Calculated properties

La2Os2I [P63/mmc]
functional: r2SCAN+rVV10
net moment: 0.00 μB per atom

rhombohedral gallium fluoride [R3̄c, rhombohedral]
functional: GGA-PBEsol
volume: 11.7 Å³ per atom
experiment: volume 11.77 Å³/atom (293 K, diffraction)

cubic lead scandium antimonate [Fm3̄m, cubic]
functional: HSE
net moment: 0.00 μB per atom

trigonal MoTiCl₆ [P312, trigonal]
functional: r2SCAN+U+rVV10
energy of formation: -1.60 eV per atom

trigonal lithium hexafluorostannate [P3̄1m, trigonal]
functional: r2SCAN+rVV10
energy of formation: -3.03 eV per atom

cubic Pd₄LuCa₃ [Im3̄m, cubic]
functional: r2SCAN, at 300 K with vibrations
volume at 300 K with vibrations by r2SCAN: 21.29 Å³ per atom

SrSeO3 [P21/m]
functional: r²SCAN
density: 4.65 g/cm³
energy above competing phases: -129 meV/atom
cohesive energy: 4.62 eV/atom

orthorhombic BiAuRb₂ [Cmcm, orthorhombic]
functional: r2SCAN+rVV10
computed band gap: 1.26 eV